DFT results

optB88-vdW gives Pt<sub>5</sub>Ge (space group P-1) a volume per atom of 15.9 Å³ per atom. r2SCAN predicts that Pt<sub>2</sub>AuAg<sub>3</sub> (space group P4/mmm) (at 3 GPa) has a volume per atom of 16.2 Å³ per atom. HSEsol gives calcium metaniobate (CaNb<sub>2</sub>O<sub>6</sub>) (space group C2/m) (+1% biaxial strain in the (001) plane) a volume per atom of 13.6 Å³ per atom. When unstrained CaNb2O6 (Pbcn) is measured, the volume is 12.41 Å³/atom (diffraction). MACE-MPA-0 (machine-learned potential) predicts that CsSe<sub>3</sub>Cl (space group R3m) (remark: doubtful: it relaxed to a cell whose proportions differ from the given one's by over 8%) has a volume per atom of 44.9 Å³ per atom. PBEsol gives ordered Zr<sub>0.5</sub>Ti<sub>0.5</sub>C (space group Pmmn) a volume per atom of 11.4 Å³ per atom. r²SCAN+D3(BJ) gives Ca4BiTeSBr (space group I-4m2) a volume per atom of 29.2 Å³ per atom. r²SCAN+rVV10 predicts that Cs<sub>2</sub>GeCl<sub>5</sub>F (space group I4mm) has a volume per atom of 28.2 Å³ per atom. PBEsol gives In<sub>3</sub>S<sub>4</sub> (space group Fd-3m) (-2% biaxial strain in the (001) plane) a volume per atom of 23.5 Å³ per atom. In experiments on unstrained In3S4 (Fd-3m), the volume is 22.02 Å³/atom (diffraction). LDA gives ordered ZrSb<sub>0.5</sub>P<sub>0.5</sub> (space group P6<sub>3</sub>/mmc) a volume per atom of 20.3 Å³ per atom. r2SCAN gives WNi<sub>2</sub>Ir<sub>2</sub> (space group C2/m) a volume per atom of 13.1 Å³ per atom. r²SCAN+rVV10 gives HfZrPtTe<sub>6</sub> (space group Cm) a volume per atom of 29.7 Å³ per atom. HSE06+D3(BJ) predicts that β-selenium dioxide (space group Pmc2<sub>1</sub>) has a volume per atom of 14.1 Å³ per atom. As measured, SeO2 (P42/mbc) has a volume of 14.58 Å³/atom (139 K, diffraction). HSE06 predicts that BeZnGe<sub>2</sub>As<sub>4</sub> (space group I-4) (-0.5% uniaxial strain along [110]) has a volume per atom of 21.1 Å³ per atom. r²SCAN+U predicts that Li<sub>3</sub>CrV<sub>4</sub>O<sub>8</sub> (space group C2/m) has a volume per atom of 9.1 Å³ per atom. r²SCAN-L predicts that HfZr<sub>3</sub>CN<sub>3</sub> (space group Pm-3m) has a volume per atom of 12.2 Å³ per atom. r2SCAN gives TaOs<sub>2</sub> (space group I4<sub>1</sub>/amd) a volume per atom of 15.3 Å³ per atom. LDA predicts that stannite Cu<sub>2</sub>HgSnSe<sub>4</sub> has a volume per atom of 23.6 Å³ per atom. When it is measured, the volume is 24.25 Å³/atom (diffraction). LDA predicts that V<sub>2</sub>Cr<sub>3</sub> (space group I4/mmm) (+0.5% biaxial strain in the (110) plane) has a volume per atom of 11.5 Å³ per atom. r2SCAN predicts that ZrRuAs (space group P-62m) has a volume per atom of 16.4 Å³ per atom. r²SCAN+rVV10 predicts that In2AlBi3 (space group No. 119) has a volume per atom of 35.8 Å³ per atom. WC gives InAl<sub>2</sub>N<sub>3</sub> (space group P3m1) (+1% uniaxial strain along [0001]) a volume per atom of 12.2 Å³ per atom. r2SCAN gives YPd<sub>2</sub>F<sub>11</sub> (space group I4/mcm) a volume per atom of 13.6 Å³ per atom. r2SCAN predicts that KNaIn<sub>2</sub>S<sub>4</sub> (space group R-3m) has a volume per atom of 22.4 Å³ per atom. r2SCAN predicts that Sr<sub>2</sub>VO<sub>3</sub>(PO<sub>4</sub>) (space group Cm) has a volume per atom of 15.6 Å³ per atom.